Within r2SCAN, monoclinic Sm3Ru2Ge4 in C2/m, monoclinic is found to have an incompressibility of 105 GPa.
Within r²SCAN+rVV10, Ni(N2H4)3(NO3)2 in P-3c1 is found to have an incompressibility of 43 GPa.
Within r2SCAN, orthorhombic MgGaAs in Cmcm, orthorhombic is found to have an incompressibility of 64 GPa.
Within r²SCAN+rVV10, orthorhombic ordered Ga0.25Al0.75As in Pmn2_1, orthorhombic is found to have an incompressibility of 77 GPa.
Within r2SCAN, fergusonite LaNbO4 in C2/c is found to have an incompressibility of 102 GPa. As measured, it has a bulk modulus of 111 GPa (high-pressure study to 3.3 GPa).
Within r2SCAN, cubic V2MoRu in Fm-3m, cubic is found to have an incompressibility of 259 GPa.
Within r²SCAN+rVV10, Hf2TiS6 in C2/m is found to have an incompressibility of 39 GPa.
orthorhombic ScHfPt4Si2 in Amm2, orthorhombic was studied in r2SCAN, where its incompressibility equals 206 GPa.
Cr2Pd9In in P4/mmm was studied in r2SCAN, where its incompressibility equals 166 GPa.
Within r2SCAN, triclinic Lu4Hf3O12 in P-1, triclinic is found to have an incompressibility of 185 GPa.
Mo2Co3Rh3 in Pm was studied in r2SCAN, where its incompressibility equals 249 GPa.
rhombohedral CrV3(PO4)6 in R3, rhombohedral was studied in r²SCAN+U, where its incompressibility equals 63 GPa.
cubic CaPd4Bi12 in Im-3, cubic was studied in r²SCAN+rVV10, where its incompressibility equals 71 GPa.
trigonal Ca2Ni3 in P-3m1, trigonal was studied in PET-OMat-S (machine-learned potential), where its incompressibility equals 39 GPa.
tetragonal ordered Ga0.75Al0.25P in I-42m, tetragonal was studied in r2SCAN, where its incompressibility equals 89 GPa.
Within r2SCAN, MnCo3Ga4 in P4/mmm is found to have an incompressibility of 146 GPa.
Within r2SCAN, Ba2NH in R-3m is found to have an incompressibility of 35 GPa.
rock-salt sodium iodide was studied in PET-OMat, Reuss's bound at 300 K, on a structure that the potential relaxed and DFT didn't, where its incompressibility equals 15 GPa. As measured, it has a bulk modulus of 15 GPa (isothermal, static compression).
Within PET-MAD-S 1.6 (machine-learned potential), tetragonal ordered Li0.5Na0.5AlSe2 in I-42m, tetragonal (fixed LiAgAl2Se4 cell) is found to have an incompressibility of 47 GPa.
Within r2SCAN, Ge2S3 in P-31m is found to have an incompressibility of 14 GPa.
Within r²SCAN+U, trigonal nickel pyrophosphate (Ni2P2O7) in P-31m, trigonal is found to have an incompressibility of 137 GPa.
Within r2SCAN, rhombohedral K2BaCr2O8 in R-3m, rhombohedral is found to have an incompressibility of 43 GPa.
orthorhombic Ta2RuAl in Immm, orthorhombic was studied in PBEsol, where its incompressibility equals 209 GPa.
Within HSE06, Y3IrAg2 in P-3m1 is found to have an incompressibility of 88 GPa.
MgWN2 in P-6m2 was studied in r2SCAN, where its incompressibility equals 277 GPa.
monoclinic Pt12(BF4)(PO4)(SO4)10 in P2, monoclinic was studied in r2SCAN, where its incompressibility equals 35 GPa.
rhombohedral ordered Hf0.25Ti0.75S2 in R-3m, rhombohedral was studied in PET-OMAD-S (machine-learned potential), where its incompressibility equals 48 GPa.
La2OSe2 in Ibam was studied in r2SCAN, where its incompressibility equals 74 GPa.
Within r2SCAN, Sc8Ge3PS4 in R-3m is found to have an incompressibility of 89 GPa.
BaZrSi3O9 in P-6c2 was studied in r2SCAN, where its incompressibility equals 109 GPa.
orthorhombic manganese(III) arsenate (MnAsO4) in Cmmm, orthorhombic was studied in r²SCAN+U, where its incompressibility equals 169 GPa.
orthorhombic CrCo6Ga5 in Cmmm, orthorhombic was studied in r2SCAN, where its incompressibility equals 183 GPa.